Crystal; Symmetry; Functional; Result; expt.
Mn2CaRbCl8; P-3, #147; HSE06; sizes of the largest moments within atomic spheres (Mn) 4.04 μB; -
RbSrPdF6; Imma; HSE06; sizes of the largest moments within atomic spheres (Pd) 0.62 μB; -
PbCu(SO4)(OH)2; P21/m; HSE06; sizes of the largest moments within atomic spheres (Cu) 0.75 μB; "PbCu(SO4)(OH)2 (phase not stated): ordered moment 0.5 μB (single crystal, for Cu, 1.7 K, approximate; incommensurate helical structure, neutron diffraction)"
rubidium ozonide (RbO3); P21, #4; HSE06; sizes of the largest moments within atomic spheres (O) 0.30 μB; -
Sr3Ca4Bi4; Immm; HSE06; sizes of the largest moments within atomic spheres (Sr) 0.10 μB; -
C8H12CuN6O4; P-1; HSE06; sizes of the largest moments within atomic spheres (Cu) 0.71 μB; -
RhAl2Br8; C2/m, #12; HSE06; sizes of the largest moments within atomic spheres (Rh) 0.76 μB; -
CaIrO3; R-3; HSE06; "sizes of the largest moments within atomic spheres (Ir) 0.47 μB; sizes of the largest moments within atomic spheres (O) 0.11 μB"; -
VMn5Cl12; C2/m, #12; HSE06; "sizes of the largest moments within atomic spheres (Mn) 4.50 μB; sizes of the largest moments within atomic spheres (V) 2.50 μB"; -
Pb4CuS2O14H6; P-1, #2; HSE06; sizes of the largest moments within atomic spheres (Cu) 0.76 μB; -
CoAgCl4; P2/c, #13; HSE06; "sizes of the largest moments within atomic spheres (Co) 2.69 μB; sizes of the largest moments within atomic spheres (Ag) 0.41 μB; sizes of the largest moments within atomic spheres (Cl) 0.18 μB"; -
tavorite LiCrPO4F; -; HSE06; sizes of the largest moments within atomic spheres (Cr) 2.45 μB; -
AuBa2P3; Fmmm, #69; HSE06; sizes of the largest moments within atomic spheres (P) 0.21 μB; -
Fr2RbCrF6; Fm-3m; HSE06; sizes of the largest moments within atomic spheres (Cr) 2.44 μB; -
K2NaCo2F7; C2; HSE06; sizes of the largest moments within atomic spheres (Co) 2.63 μB; -
Os3MgK2O12; R-3m, #166; HSE06; "sizes of the largest moments within atomic spheres (Os) 0.32 μB; sizes of the largest moments within atomic spheres (O) 0.12 μB"; -
Y3Re2O10; C2/m; HSE06; sizes of the largest moments within atomic spheres (Re) 0.17 μB; -
VAg2F6; P21/c, #14; HSE06; sizes of the largest moments within atomic spheres (V) 0.77 μB; -
CuYbK2Cl6; Fm-3m, #225; HSE06; sizes of the largest moments within atomic spheres (Yb) 0.97 μB; -
trinickel bis(orthophosphate) (Ni3(PO4)2); P-1, #2; HSE06; sizes of the largest moments within atomic spheres (Ni) 1.73 μB; -
Nb2TiTe6; C2/m, #12; HSE06; sizes of the largest moments within atomic spheres (Nb) 0.60 μB; -
Cu2Ag2F5; Cm, #8; HSE06; sizes of the largest moments within atomic spheres (Cu) 0.70 μB; -
MnMgO4; C2221, #20; HSE06; sizes of the largest moments within atomic spheres (Mn) 0.88 μB; -
Co2NiTe4; C2/m, #12; HSE06; "sizes of the largest moments within atomic spheres (Co) 1.13 μB; sizes of the largest moments within atomic spheres (Ni) 1.05 μB"; -
USr2CsO5; Immm, #71; HSE06; sizes of the largest moments within atomic spheres (U) 0.88 μB; -
TlMgVBr6; C2; HSE06; sizes of the largest moments within atomic spheres (V) 1.84 μB; -
InFe17O24; Imm2, #44; HSE06; "sizes of the largest moments within atomic spheres (Fe) 4.00 μB; sizes of the largest moments within atomic spheres (O) 0.22 μB"; -
Ce2Ba3O6; C2/m, #12; HSE06; sizes of the largest moments within atomic spheres (Ce) 0.90 μB; -
Ta2NbMoS8; Pmm2; HSE06; "sizes of the largest moments within atomic spheres (Nb) 0.53 μB; sizes of the largest moments within atomic spheres (Ta) 0.12 μB"; -
β-copper(II) diphosphate; C2/m, #12; HSE06; sizes of the largest moments within atomic spheres (Cu) 0.79 μB; -
Mn2Sc2O7; Fd-3m; HSE06; sizes of the largest moments within atomic spheres (Mn) 2.66 μB; -
Ca2NiWO6; P21/c; HSE06; sizes of the largest moments within atomic spheres (Ni) 1.72 μB; ordered moment 1.94 μB (for Ni, at 10 K, by neutron diffraction, on a powder)